formula; space group; measured; method; remark; result
YSeBr; Pmmn, orthorhombic; -; r2SCAN+rVV10; -; "mean Bader basin volume V_Bader of Y 15.0 Å3; mean Bader basin volume V_Bader of Se 36.6 Å3; mean Bader basin volume V_Bader of Br 39.8 Å3"
orthorhombic AlInN₂(100) [wurtzite (11-20)] contacted by orthorhombic PtSi(100), lattice match 2; -; -; r2SCAN+rVV10 with HSE06 band edges; this method failed a lab check: a barrier's change between two metals on one substrate; "electron injection barrier 0.550 eV; hole injection barrier 1.96 eV"
TaVPd₂; P4mm, tetragonal; -; vdW-DF3-opt1; -; calculated band-gap energy 0.00 eV
AuIrF₆; P1̄, triclinic; -; r2SCAN; -; bulk modulus B_0 29 GPa
CsAgTe; P6̄m2, hexagonal; -; PBEsol; -; Debye temperature Θ_D from the average sound velocity 161.0 K
YCo₂B₂; I4/mmm, tetragonal; -; r2SCAN; -; "CIELAB lightness L* 74; a* value 2; CIELAB yellow-blue coordinate b* 9; chroma (C*_ab) 9"
TiNbNi₆; P6̄m2, hexagonal; -; r2SCAN; -; "V_zz at the Ti nucleus -1.96 ×10²¹ V/m²; asymmetry parameter of the electric field gradient at Ti 0.00; Ti NQCC (absolute value) 11.7 MHz; highest NQR transition frequency for Ti 2.51 MHz; V_zz at the Nb nucleus -5.79 ×10²¹ V/m²; asymmetry parameter of the electric field gradient at Nb 0.00"
Bi₂TeSe₂; R3m, rhombohedral; Bi2TeSe2 (alloy, R-3m): band gap 0.25 eV (ARPES at 10-80 K); GW (G0W0@r2SCAN); -; calculated band-gap energy 0.83 eV
NiPd₂Cu₆; C2/m, monoclinic; -; r2SCAN; -; "Ni-3d N(E_F) per eV per Ni atom 0.91; Pd-4d N(E_F) per eV per Pd atom 0.25; Cu-3d N(E_F) per eV per Cu atom 0.10"
Cs4Rb2AuO; Cm; -; r2SCAN; -; "V_zz at the O nucleus 0.57 ×10²¹ V/m²; asymmetry parameter of the electric field gradient at O 0.35; O NQCC (absolute value) 0.353 MHz; highest NQR transition frequency for O 0.104 MHz"
Ba₂Sr₂SnS₅; P1, triclinic; -; PET-OMat-S (machine-learned potential); -; atomic volume 30.1 Å³/atom
TbAuCu₄; F4̄3m, cubic; -; HSE06; -; "average DOS within approximately ±0.2 eV of the Fermi level 0.702 states/eV per atom; spin polarization around the Fermi energy -62.22 %"